Simulation summary

SOGGA run on Ti5Te (space group C2/m) finished: volume = 17 Å³ per atom
optB88-vdW run on rutile MgF2 (space group P42/mnm), -3% biaxial strain in the (001) plane finished: volume = 11 Å³ per atom [lab value: unstrained MgF2 (P42/mnm): volume = 10.87 Å³/atom (diffraction)]